Ba3HfTi2O9 (P-3m1, trigonal) | DFT-r2SCAN | electron mass (in the ab plane) 0.81 m_e | electron mass (along c) 0.83 m_e
CaSc4Au5 (P4/mmm, tetragonal) | DFT-r2SCAN | field gradient Vzz (Ca) -2.03 ×10²¹ V/m² | field gradient's asymmetry (Ca) 0.00 | quadrupole coupling size (Ca) 2.00 MHz | highest NQR line (Ca) 0.429 MHz
SrMnGe (P4/nmm, tetragonal), +2% uniaxial strain parallel to [001] | OFR2 | density of states within about 0.2 eV of the Fermi level 0.594 states/eV per atom | spin polarisation near the Fermi level -39.68 % | largest spin moment on one atom 2.502 μB; vs lab value: unstrained SrMnGe (P4/nmm): ordered moment 3.29 μB (for Mn, at a low temperature, by neutron diffraction)
GaAl3N2P2 (P3m1, trigonal), +4.5% biaxial strain parallel to (0001), zero out-of-plane strain | vdW-DF2 (remark: without LO-TO splitting) | highest zone-center phonon 625 cm⁻¹
Ti5Ge4 (Pnma, orthorhombic) | DFT-r2SCAN | computed band gap 0.00 eV
Ho3CuSiS7 (P63, hexagonal) | DFT-r2SCAN | bulk over shear modulus 1.96 | longitudinal sound speed 4.72 km/s | transverse sound speed 2.60 km/s | mean sound speed 2.90 km/s | Debye temperature 319 K | minimum lattice thermal conductivity 0.76 W/(m K)
Cu2CdSiS4 (110) [Pmn21]/SnO2 (100) [P42/mnm] heterostructure | r2SCAN+rVV10 with HSE06 band edges | valence offset (film less substrate) 2.63 eV | conduction offset (film less substrate) 2.13 eV
Ca3GaAs3 (Pnma, orthorhombic) | DFT-r2SCAN | bulk over shear modulus 1.53 | longitudinal sound speed 4.82 km/s | transverse sound speed 2.85 km/s | mean sound speed 3.15 km/s | Debye temperature 323 K | minimum lattice thermal conductivity 0.69 W/(m K)